Calculated properties

| compound | symmetry | method | remark | result | expt. |
|---|---|---|---|---|---|
| C8H14N4OS | P-1 | r2SCAN+rVV10 | - | energy above hull 236 meV/atom; cohesive energy 4.37 eV/atom; density 1.42 g/cm³ | - |
| NpLaTl2Se4 | P2/m | r2SCAN+rVV10 | - | energy above hull 1 meV/atom; cohesive energy 4.59 eV/atom; density 7.40 g/cm³; formation energy with spin-orbit coupling -1.442 eV/atom | - |
| Cs2PaTeI5 | I4mm | r2SCAN+rVV10 | - | energy above hull 48 meV/atom; cohesive energy 3.41 eV/atom; density 5.15 g/cm³; formation energy with spin-orbit coupling -1.389 eV/atom | - |
| potassium tetrafluoropalladate(II) (K2PdF4) | C2/m | r²SCAN | - | energy above hull 0.0 meV/atom; cohesive energy 3.72 eV/atom; density 3.61 g/cm³ | - |
| BaI2·2H2O | C2/c | r²SCAN | - | energy above hull 0.0 meV/atom; cohesive energy 3.60 eV/atom; density 4.18 g/cm³; formation energy with spin-orbit coupling -1.419 eV/atom | density 4.205 g/cm³, formation enthalpy -1218 kJ/mol for BaI2(H2O)2 (monoclinic, 298 K) |
| MnSrLi2Br6 | R3 | r2SCAN+U+rVV10 | - | energy above hull 50 meV/atom; density 3.93 g/cm³ | - |
| CuNi2SbO6 | R3 | r2SCAN+U | - | energy above hull 52 meV/atom; density 6.44 g/cm³; formation energy with spin-orbit coupling -1.222 eV/atom | - |
| CaRb2GeI6 | Fm-3m | r2SCAN+rVV10 | - | energy above hull 80 meV/atom; cohesive energy 2.94 eV/atom; density 4.03 g/cm³; formation energy with spin-orbit coupling -1.260 eV/atom | - |
| Cr2AgKO7 | Pnma | r²SCAN | - | energy above hull 0.0 meV/atom; cohesive energy 4.50 eV/atom; density 3.67 g/cm³ | - |
| Ag5SbS4Cl2 | Amm2 | r²SCAN | - | energy above hull 7 meV/atom; cohesive energy 2.95 eV/atom; density 5.16 g/cm³; formation energy with spin-orbit coupling -0.335 eV/atom | - |
| NbBa2Li3N4 | C2/c | r²SCAN | - | energy above hull 4 meV/atom; cohesive energy 4.43 eV/atom; density 4.79 g/cm³ | - |
| TcTlLiF6 | P-31c | r²SCAN | - | energy above hull 27 meV/atom; cohesive energy 4.25 eV/atom; density 4.77 g/cm³; formation energy with spin-orbit coupling -2.537 eV/atom | - |
| C13H13NOSe | P-1 | r2SCAN+rVV10 | - | energy above hull 172 meV/atom; cohesive energy 4.94 eV/atom; density 1.66 g/cm³ | - |
| BeSeO4·4H2O | Cmce | r2SCAN+rVV10 | - | energy above hull 0.0 meV/atom; cohesive energy 3.89 eV/atom; density 2.10 g/cm³ | BeSeO4(H2O)4 (phase not stated): density 2.03 g/cm³ |
| Fe2CrI8 | Cm | r2SCAN+U+rVV10 | - | energy above hull 96 meV/atom; density 4.80 g/cm³; formation energy with spin-orbit coupling -0.334 eV/atom | - |
| Ta3WP6O24 | R3 | r2SCAN+U | - | energy above hull 0.0 meV/atom; density 4.43 g/cm³ | - |
| Ca5Rh | C2/m | r²SCAN | - | energy above hull 89 meV/atom; cohesive energy 2.77 eV/atom; density 2.43 g/cm³ | - |
| PbCdInBr5 | C2/c | r2SCAN+rVV10 | - | energy above hull 86 meV/atom; cohesive energy 2.70 eV/atom; density 4.84 g/cm³; formation energy with spin-orbit coupling -0.853 eV/atom | - |
| VMnTlF6 | C2 | r2SCAN+U | - | energy above hull 38 meV/atom; density 4.56 g/cm³; formation energy with spin-orbit coupling -2.809 eV/atom | - |
| Li7Ba2CuN4 | Imm2 | r²SCAN | - | energy above hull 10 meV/atom; cohesive energy 3.20 eV/atom; density 3.60 g/cm³ | - |
| Li2FeC2O6 | P21/c | r2SCAN+U | - | energy above hull 53 meV/atom; density 2.22 g/cm³ | - |
| potassium lutetium double phosphate (K3Lu(PO4)2) | P21/m | r²SCAN | - | energy above hull 0.0 meV/atom; cohesive energy 5.40 eV/atom; density 4.19 g/cm³ | - |
| UK2O2Se2 | C2/m | r²SCAN | - | energy above hull 0.0 meV/atom; cohesive energy 4.81 eV/atom; density 4.82 g/cm³; formation energy with spin-orbit coupling -2.273 eV/atom | - |
| LiRb2SbS4 | Fddd | r2SCAN+rVV10 | - | energy above hull 49 meV/atom; cohesive energy 3.30 eV/atom; density 3.02 g/cm³; formation energy with spin-orbit coupling -1.002 eV/atom | - |
| C19H11Cl2MnN3 | P-1 | r2SCAN+rVV10 | - | energy above hull 183 meV/atom; cohesive energy 5.47 eV/atom; density 1.72 g/cm³ | - |
| alpha-GaO(OH) | Pnma | r²SCAN | - | energy above hull 0.0 meV/atom; cohesive energy 4.44 eV/atom; density 5.20 g/cm³ | density 5.23 g/cm³ (orthorhombic, 298 K) |
| Ag2TiTeO6 | R3 | r²SCAN | - | energy above hull 0.0 meV/atom; cohesive energy 4.45 eV/atom; density 6.15 g/cm³; formation energy with spin-orbit coupling -1.468 eV/atom | - |
| W3O8 | Pbam | r2SCAN+U | One compound that might be among its lowest competing phases, W8O21 (from the Materials Project, space group Pbam, with 116 atoms in its primitive cell), went uncalculated, so the energy above the hull may be too low | energy above hull 25 meV/atom | - |
| Li2Tl3InI6 | C2/m | r2SCAN+rVV10 | - | energy above hull 44 meV/atom; cohesive energy 2.67 eV/atom; density 5.71 g/cm³; formation energy with spin-orbit coupling -0.812 eV/atom | - |
| FeRb3Se4 | C2 | r2SCAN+rVV10 | - | energy above hull 67 meV/atom; cohesive energy 3.24 eV/atom; density 3.97 g/cm³ | - |
| β-zirconium oxyphosphate | - | r²SCAN | - | energy above hull 0.0 meV/atom; cohesive energy 6.45 eV/atom; density 3.73 g/cm³ | - |
| diamond cubic Si | Fd-3m | r²SCAN | - | energy above hull 0.0 meV/atom; cohesive energy 4.67 eV/atom; density 2.31 g/cm³ | cohesive energy 4.63 eV per atom (experimental), density 2.33 g/cm³ (diamond type) |